{"compound": "AgPd₂Te₆", "space_group": "C2/m", "method": "r2SCAN+rVV10", "density of states at the Fermi level [per eV per atom]": 0.44}
{"compound": "MnBO₃", "space_group": "C2/c", "method": "r2SCAN", "total magnetic moment per atom [μB per atom]": 0.00}
{"compound": "Cr3S4", "space_group": "Fd-3m", "method": "r2SCAN", "L* value": 61, "a* (CIELAB colour)": 1, "b*": 12, "C* (CIELAB color)": 12}
{"compound": "3R-CuAlO₂", "system": "+2% biaxial strain in the (10-10) plane", "expt.": "unstrained CuAlO2 (R-3m): volume 10.04 Å³/atom (diffraction)", "method": "PBEsol", "volume per atom [Å^3/atom]": 10.2}
{"compound": "CeBr₃", "space_group": "P6₃/m", "method": "r2SCAN", "total magnetic moment per atom [μB per atom]": 0.25}
{"compound": "BaCaCuBiO₅", "space_group": "P4mm", "system": "Cl_O (4-fold site), 1 in 20", "method": "r2SCAN", "lattice parameter c [Å]": 8.992, "⟨d⟩ from the doped site to its 2 NNs [Å]": 2.498, "volume change per atom [%]": 3.876}
{"compound": "YRhSbO", "space_group": "P4/nmm", "method": "r2SCAN", "remark": "metallic, and in good metals electrons carry most of the heat", "B/G ratio": 2.56, "longitudinal sound velocity [km s⁻¹]": 4.38, "shear sound velocity [km s⁻¹]": 2.22, "average sound velocity [km s⁻¹]": 2.49, "Debye characteristic temperature [K]": 281, "theoretical minimum κL [W/(m K)]": 0.71}
{"compound": "Rb2Cu2ZrS4", "space_group": "P42/mcm", "method": "r2SCAN+rVV10", "shear modulus G [GPa]": 22, "Young's modulus (Y) [GPa]": 55}
{"compound": "YOs4P12", "space_group": "Im-3", "method": "r2SCAN", "number of electrons in occupied 4d states per Y atom": 1.9, "occupied Y 4d band center relative to the Fermi level [eV]": -3.79, "number of electrons in occupied 5d states per Os atom": 7.2, "occupied Os 5d band center relative to the Fermi level [eV]": -2.48, "number of electrons in occupied 3p states per P atom": 3.4, "occupied P 3p band center relative to the Fermi level [eV]": -3.96}
{"compound": "Fm-3m lanthanum bismuthide (100) contact to Fm-3m lutetium nitride (100)", "method": "r2SCAN+rVV10 with HSE06 band edges", "remark": "this method failed a lab check: a barrier's change between two metals on one substrate", "ΦBn [eV]": 0.00947, "ΦBp [eV]": 1.05}
{"compound": "ZnO", "space_group": "P3m1", "system": "electrons", "method": "r2SCAN + SOC", "thermoelectric power at 900 K and a carrier density of 1e+18 cm⁻³ [uV/K]": -431, "thermoelectric power at 900 K and a carrier density of 1e+19 cm⁻³ [uV/K]": -241, "thermoelectric power at 900 K and a carrier density of 1e+20 cm⁻³ [uV/K]": -94}
{"compound": "Ag₄CdSi₂S₇", "space_group": "Cc", "system": "Sr_Ag, site 4a at 0 0.1 0, in the growth that favours it most", "method": "r2SCAN with HSE06 band edges", "defect formation energy with EF halfway between the VBM and CBM [eV]": 1.22}
{"compound": "Sr₄Fe₄O₁₁", "space_group": "Cmmm", "system": "at 600 K", "method": "r2SCAN+U", "κ_lat [W/(m K)]": 2.0, "isotopically pure lattice thermal conductivity [W/(m K)]": 2.0, "polycrystalline lattice thermal conductivity (100 nm grain size) [W/(m K)]": 1.9, "phonon thermal diffusivity Dph [mm²/s]": 0.63, "volumetric heat capacity at constant volume [MJ/(m³ K)]": 3.21, "anharmonic phonon line width in % of frequency (heat-capacity-weighted average)": 6.9}
{"compound": "ZrTa₂Mo", "space_group": "P4/mmm", "method": "HSE06", "calculated band-gap energy [eV]": 0.00}
{"compound": "SnPb3Se2Te2", "space_group": "R3m", "method": "r2SCAN+rVV10", "calculated Eg^dir [eV]": 0.533}
{"compound": "NiSeTe", "space_group": "P213", "method": "LDA", "volume per atom [Å^3/atom]": 18.1}